1. Cl2 La4 Os1 Rh1 (P2/m, #10): r2SCAN+rVV10 states at the Fermi level per eV per atom of its element (La 5d) 0.54, states at the Fermi level per eV per atom of its element (La 4f) 0.039, states at the Fermi level per eV per atom of its element (Os 5d) 0.079, states at the Fermi level per eV per atom of its element (Rh 4d) 0.058, states at the Fermi level per eV per atom of its element (Cl 3p) 0.038
2. cubic nitrogen tetroxide (Im-3, #204): r2SCAN+SOC valence spin splitting 0.00 meV, valence spin splitting coefficient α 0.00 eV Å, conduction split off energy 0.005 eV, conduction spin splitting 0.00 meV, conduction spin splitting coefficient α 0.00 eV Å
3. Al1 Ba2 Te4 (P2$_1$/m, #11): r2SCAN+SOC (remark: The undoped crystal's own electrons and holes change the coefficient by 10 μV/K or more up to 10²⁰ per cm³ at 300 K, up to 10²¹ at 600 K and up to 10²¹ at 900 K, and the second set's often at heavier doping and lower temperature too. Those values, of which some even have their sign reversed, hang on the overlap, and on giving electrons and holes the same relaxation time. r2SCAN can close a real gap. HSE06 gives these bands no gap) undoped conductivity over relaxation time (300 K) 180 ×10¹⁸ per Ω m s, undoped conductivity over relaxation time (600 K) 180 ×10¹⁸ per Ω m s, undoped conductivity over relaxation time (900 K) 180 ×10¹⁸ per Ω m s
4. Mg2NiGe2 (C2/m): r2SCAN states at the Fermi level per eV per atom of its element (Ni 3d) 0.41, states at the Fermi level per eV per atom of its element (Ge 4s) 0.032, states at the Fermi level per eV per atom of its element (Ge 4p) 0.39
5. LiAg2InCl6 (R3): r2SCAN+SOC r2SCAN gap with the coupling 2.56 eV
6. Rb4NaCe3S8 (R-3m): r2SCAN+rVV10 field gradient Vzz (Na) 0.38 ×10²¹ V/m², field gradient's asymmetry (Na) 0.00, quadrupole coupling size (Na) 0.957 MHz, highest NQR line (Na) 0.479 MHz
7. Al1 Ir3 La2 (R-3m, #166): r2SCAN interband ε2 (3 eV) 20, interband ε2 (5 eV) 9.0
8. Ba1 F4 O1 Ti1 (Pbcm, #57), (110) slab, terminated by F over Ba: r2SCAN surface energy 0.45 J/m2
9. FeNbO4 (C2/m): HSE06 theoretical least direct gap 3.84 eV; vs expt.: FeNbO4 (alloy, Pbcn): band gap 2.08 eV (photoelectrochemical spectral response)
10. Cu2 Sn1 Te3 (Imm2, #44), under 6 GPa: PBEsol lowest optical phonon at the zone centre (negative if imaginary) 33.32 cm⁻¹
11. Cu1 Ir1 S4 Sn1 (Imma, #74), (100) slab, terminated by half a layer of Sn over S: r2SCAN outer atoms move out from slab middle (Sn) 0.28 Å
12. La2 Mg1 Ni3 Sb4 (P-4m2, #115), neutral $\mathrm{V_{La}}$ defect, 30 atoms per supercell, pure elements as reference: r2SCAN defect formation energy 3.40 eV
13. Al2Se3 (P3m1), sheet, 1 layer: r2SCAN+rVV10 cleavage energy 0.35 J/m2
14. Si4 Ti3 Zr2 (P2$_1$/c, #14): r2SCAN mean Bader basin volume (Zr) 14.8 Å³, mean Bader basin volume (Ti) 10.7 Å³, mean Bader basin volume (Si) 21.1 Å³
15. Pd4 Pt3 (C2/m, #12): r2SCAN electrons per atom (filled shells, Pd 4d) 9.2, band centre from the Fermi level (filled shells, Pd 4d) -2.59 eV, electrons per atom (filled shells, Pt 5d) 8.9, band centre from the Fermi level (filled shells, Pt 5d) -3.21 eV
16. Fe2 In1 Sc2 (C2/m, #12): r2SCAN mean Bader charge (Sc) 1.36 e, mean Bader charge (Fe) -0.89 e, mean Bader charge (In) -0.93 e
17. amorphous Si-Zn-Zr-O (cation ratio Si:Zn:Zr = 53:36:11): r2SCAN (remark: a learned potential made the glass) static dielectric constant 8.089
18. ordered Mg$_{0.25}$Cd$_{0.25}$Zn$_{0.5}$O (I-4m2, #119): HSE06 theoretical band gap 1.81 eV
19. CaAgSn2 (Cmcm): r2SCAN colour CIELAB (L*) 77, colour CIELAB (a*) 4, colour CIELAB (b*) -4, colour CIELAB (C*) 5
20. hafnium germanate (Cmmm, #65): LDA hole mass (harmonic mean over directions) 1.652 m_e
21. S4 Sr1 Tl1 V1 (P2$_1$/m, #11): r2SCAN+rVV10 energy of formation -1.30 eV/atom
22. VOF3 (P21/c), O on F's site, site 4e at 0.15 0.64 0.05: r2SCAN+rVV10 with HSE06 band edges transition level above valence band (+2/+1) 1.41 eV, transition level below conduction band (+2/+1) 3.99 eV, transition level above valence band (+1/0) 2.17 eV, transition level below conduction band (+1/0) 3.23 eV, transition level above valence band (0/-1) 3.15 eV, transition level below conduction band (0/-1) 2.25 eV
23. ordered PbS$_{0.5}$Se$_{0.25}$Te$_{0.25}$ (Pm, #6), neutral $\mathrm{V_{S}}$ defect (site 1 of 2), 32 atoms per supercell, pure elements as reference: vdW-DF-C09 (remark: doubtful: it includes the strain energy of another functional's geometry) defect formation energy 2.91 eV
24. Ag2 Ca2 F7 (C2/m, #12): r2SCAN+SOC spin magnetisation 0.06 T
25. Ca1 Ir2 Zr2 (I4/mmm, #139), (001) slab: r2SCAN work function 2.99 eV
26. ordered CaHf$_{0.5}$Zr$_{0.5}$P$_2$ (P2/m, #10): r2SCAN bulk modulus 87 GPa
27. Mn1 O4 Rb1 V1 (P6$_3$, #173): r2SCAN+U net moment 0.36 μB/atom
28. CuPt-ordered InSb$_{0.5}$As$_{0.5}$ (R3m, #160): r2SCAN+rVV10 quadrupole coupling size (As) 22.2 MHz, highest NQR line (As) 11.1 MHz
29. Hf3ZrNi4Ga2Sb2 (C2), -2.4% uniaxial strain along [001]: SevenNet-0 (machine-learned potential) volume 18.0 Å³/atom
30. Al2 Cu2 Hf1 Mg1 Pd2 (P-4m2, #115): r2SCAN interband ε2 (3 eV) 10, interband ε2 (5 eV) 8.8
31. Au1 Ga1 La1 (P-6m2, #187): r2SCAN field gradient Vzz (Ga) 7.76 ×10²¹ V/m², field gradient's asymmetry (Ga) 0.00, quadrupole coupling size (Ga) 32.1 MHz, highest NQR line (Ga) 16.0 MHz
32. Ca1 Cu6 Ga4 (P-6m2, #187): r2SCAN width of hyperbolic range 0.00 eV, mean interband ε2 from 800 to 2500 nm 48